Computed values

| crystal | symmetry | system | functional | remark | formation energy [eV/atom] | lab value |
|---|---|---|---|---|---|---|
| galena (PbS) | Fm-3m | - | HSE06+D3 | - | -0.60 | formation enthalpy = -99 kJ/mol (298 K) |
| CoIrSr2Si2 | P-4m2, tetragonal | - | DFT (LDA) | - | -0.65 | - |
| calcium metagermanate | C2/c, monoclinic | - | DFT (r2SCAN) | - | -2.52 | CaGeO3 (P-1): formation enthalpy = -1280 kJ/mol (298 K, thermochemical tables) |
| Ga2BaB2S7 | R32, rhombohedral | - | SCAN | doubtful: it includes the strain energy of another functional's geometry | -0.86 | - |
| In3AsS2Se4 | Cm, monoclinic | - | r2SCAN+SOC | doubtful: it includes the strain energy of another functional's geometry | -0.55 | - |
| C14H12Br4 | P-1, triclinic | - | r2SCAN+rVV10 | - | -0.05 | - |
| ordered AlP0.375As0.5Sb0.125 | Pm, monoclinic | - | PET-OMAD-S (machine-learned potential) | - | -0.42 | - |
| ordered W0.5Mo0.5S1.5Te0.5 | Pm, monoclinic | sheet, 1L | r2SCAN+rVV10 | doubtful: it includes the strain energy of another functional's geometry | -0.71 | - |
| ZrPtIn | F-43m | - | PET-OMat-S (machine-learned potential) | - | -0.73 | - |
| La2Ru2Ir3B4 | Fmmm | - | DFT (r2SCAN) | - | -0.73 | - |
| Al4AuCaGe2 | R-3m, rhombohedral | - | DFT (r2SCAN) | - | -0.49 | - |
| Ca2Ag3Au2 | C2/m | - | DFT (r2SCAN) | - | -0.45 | - |
| Mg6Si2N | Fm-3m | - | r2SCAN-L | - | -0.26 | - |
| MoTaS4 | Cmm2, orthorhombic | - | r2SCAN+rVV10 | - | -1.09 | - |
| ordered Mo1.5W0.5O3 | R3, rhombohedral | - | DFT (r2SCAN) | - | -1.83 | - |
| Ti2Mo4Al3C3 | C2/c | - | DFT (r2SCAN) | - | -0.44 | - |